Calculated properties

When Sr2ZrSnO6 in P4/mmm, no. 123 is calculated with DFT (PBE), the calculated Eg^dir is 2.735 eV.
We ran mBJ on GeSi5N8 in Pm (-1% biaxial strain in the (001) plane) and found that its calculated Eg^dir is 5.665 eV.
We ran PBE+D3(BJ) on In3P2As in P3m1 and found that its calculated Eg^dir is 0.260 eV.
When unstrained NaBr (Fm-3m) is measured, the band gap is 7.1 eV. We ran DFT (PBEsol) on rock-salt NaBr in Fm-3m, no. 225 (-1.5% biaxial strain in the (110) plane, other dimensions held) and found that its calculated Eg^dir is 4.106 eV.